- W4Mo3Cr (P4/mmm): r²SCAN energy above the convex hull 62 meV atom⁻¹, cohesion energy 6.47 eV per atom, density of states at the Fermi level 0.52 per eV per atom, band-structure Sommerfeld coefficient γ_band 9.84 mJ/(mol K²), density 14.62 g/cc, ΔEf with SOC 0.064 eV per atom
- MgMnPt2 (Cmmm): r²SCAN energy above the convex hull 20 meV atom⁻¹, cohesion energy 4.89 eV per atom, density of states at the Fermi level 0.26 per eV per atom, band-structure Sommerfeld coefficient γ_band 2.40 mJ/(mol K²), density 12.9 g/cc, ΔEf with SOC -0.784 eV per atom
- MgRhZn2 (I4/mmm): r²SCAN energy above the convex hull 18 meV atom⁻¹, cohesion energy 2.93 eV per atom, density of states at the Fermi level 0.35 per eV per atom, band-structure Sommerfeld coefficient γ_band 3.28 mJ/(mol K²), density 7.51 g/cc
- NiCu6Zn12 (R-3): r²SCAN energy above the convex hull 33 meV atom⁻¹, cohesion energy 2.51 eV per atom, density of states at the Fermi level 0.28 per eV per atom, band-structure Sommerfeld coefficient γ_band 12.3 mJ/(mol K²), density 8.21 g/cc
- Ag14InGa (Amm2): r²SCAN energy above the convex hull 18 meV atom⁻¹, cohesion energy 2.84 eV per atom, density of states at the Fermi level 0.29 per eV per atom, band-structure Sommerfeld coefficient γ_band 10.9 mJ/(mol K²), density 10.04 g/cc
- Sr3Ag3Al2 (Pnma): r²SCAN energy above the convex hull 16 meV atom⁻¹, cohesion energy 2.93 eV per atom, density of states at the Fermi level 0.56 per eV per atom, band-structure Sommerfeld coefficient γ_band 10.56 mJ/(mol K²), density 4.85 g/cc
- Sr2Pd3ZnAs4 (P-4m2): r²SCAN energy above the convex hull 41 meV atom⁻¹, cohesion energy 3.68 eV per atom, density of states at the Fermi level 0.27 per eV per atom, band-structure Sommerfeld coefficient γ_band 6.4 mJ/(mol K²), density 7.09 g/cc
- Sr2Pd5Zn5 (Pmmm): r²SCAN energy above the convex hull 27 meV atom⁻¹, cohesion energy 3.21 eV per atom, density of states at the Fermi level 0.31 per eV per atom, band-structure Sommerfeld coefficient γ_band 8.8 mJ/(mol K²), density 7.83 g/cc
- Mg2Ir2Ge (Immm): r²SCAN energy above the convex hull 9 meV atom⁻¹, cohesion energy 4.78 eV per atom, density of states at the Fermi level 0.38 per eV per atom, band-structure Sommerfeld coefficient γ_band 4.50 mJ/(mol K²), density 9.86 g/cc, ΔEf with SOC -0.454 eV per atom
- Y2Ni2Sb (P4/mbm): r²SCAN energy above the convex hull 141 meV atom⁻¹, cohesion energy 4.66 eV per atom, density of states at the Fermi level 0.61 per eV per atom, band-structure Sommerfeld coefficient γ_band 7.25 mJ/(mol K²), density 6.99 g/cc, ΔEf with SOC -0.640 eV per atom
- Ca3Ni4Si2 (C2/m): r²SCAN energy above the convex hull 3 meV atom⁻¹, cohesion energy 4.29 eV per atom, density of states at the Fermi level 0.47 per eV per atom, band-structure Sommerfeld coefficient γ_band 9.90 mJ/(mol K²), density 4.29 g/cc
- MoCoIr2 (Cmcm): r²SCAN energy above the convex hull 33 meV atom⁻¹, cohesion energy 6.39 eV per atom, density of states at the Fermi level 0.52 per eV per atom, band-structure Sommerfeld coefficient γ_band 4.92 mJ/(mol K²), density 16.43 g/cc, ΔEf with SOC -0.238 eV per atom
- YMn4B (P6/mmm): r²SCAN energy above the convex hull 79 meV atom⁻¹, cohesion energy 4.03 eV per atom, density of states at the Fermi level 0.83 per eV per atom, band-structure Sommerfeld coefficient γ_band 11.70 mJ/(mol K²), density 6.05 g/cc
- NiPt (Pmc21): r²SCAN energy above the convex hull 39 meV atom⁻¹, cohesion energy 5.26 eV per atom, density of states at the Fermi level 0.99 per eV per atom, band-structure Sommerfeld coefficient γ_band 4.68 mJ/(mol K²), density 15.96 g/cc, ΔEf with SOC -0.084 eV per atom [measured: NiPt (P4/mmm): formation enthalpy -19 kJ/mol (298 K, calorimetry); Pt0.5Ni0.5 (alloy, disordered fcc, Fm-3m): Sommerfeld coefficient 12.81 mJ/(mol K²) (polycrystal, disordered, low-temperature specific heat)]
- Ni8Ga2Al (Immm): r²SCAN energy above the convex hull 106 meV atom⁻¹, cohesion energy 4.47 eV per atom, density of states at the Fermi level 0.77 per eV per atom, band-structure Sommerfeld coefficient γ_band 20.0 mJ/(mol K²), density 8.20 g/cc
- La2Co2Zn2C (C2/m): r²SCAN energy above the convex hull 77 meV atom⁻¹, cohesion energy 4.18 eV per atom, density of states at the Fermi level 0.51 per eV per atom, band-structure Sommerfeld coefficient γ_band 8.40 mJ/(mol K²), density 6.88 g/cc
- Ca2PdGa7 (P-4m2): r²SCAN energy above the convex hull 18 meV atom⁻¹, cohesion energy 3.33 eV per atom, density of states at the Fermi level 0.29 per eV per atom, band-structure Sommerfeld coefficient γ_band 6.8 mJ/(mol K²), density 5.80 g/cc
- SrRu2Ge2B (P4/mmm): r²SCAN energy above the convex hull 46 meV atom⁻¹, cohesion energy 5.20 eV per atom, density of states at the Fermi level 0.35 per eV per atom, band-structure Sommerfeld coefficient γ_band 4.92 mJ/(mol K²), density 7.46 g/cc
- Sc8As4PS3 (R-3m): r²SCAN energy above the convex hull 7 meV atom⁻¹, cohesion energy 5.33 eV per atom, density of states at the Fermi level 0.33 per eV per atom, band-structure Sommerfeld coefficient γ_band 12.6 mJ/(mol K²), density 4.24 g/cc
- TiFe12 (I4/mmm): r²SCAN energy above the convex hull 111 meV atom⁻¹, cohesion energy 4.61 eV per atom, density of states at the Fermi level 0.52 per eV per atom, band-structure Sommerfeld coefficient γ_band 15.9 mJ/(mol K²), density 7.28 g/cc
- V5Ge3B (P63/mcm): r²SCAN energy above the convex hull 9 meV atom⁻¹, cohesion energy 5.08 eV per atom, density of states at the Fermi level 0.46 per eV per atom, band-structure Sommerfeld coefficient γ_band 9.72 mJ/(mol K²), density 7.01 g/cc
- HfAs2 (I4/mcm): r²SCAN energy above the convex hull 28 meV atom⁻¹, cohesion energy 4.85 eV per atom, density of states at the Fermi level 0.14 per eV per atom, band-structure Sommerfeld coefficient γ_band 0.96 mJ/(mol K²), density 9.38 g/cc, ΔEf with SOC -0.812 eV per atom
- BaPdPtGa2 (P4/nmm): r²SCAN energy above the convex hull 19 meV atom⁻¹, cohesion energy 4.31 eV per atom, density of states at the Fermi level 0.54 per eV per atom, band-structure Sommerfeld coefficient γ_band 6.40 mJ/(mol K²), density 9.12 g/cc, ΔEf with SOC -0.798 eV per atom
- CaRh2Sn2 (I4/mmm): r²SCAN energy above the convex hull 21 meV atom⁻¹, cohesion energy 4.53 eV per atom, density of states at the Fermi level 0.34 per eV per atom, band-structure Sommerfeld coefficient γ_band 3.95 mJ/(mol K²), density 7.40 g/cc, ΔEf with SOC -0.634 eV per atom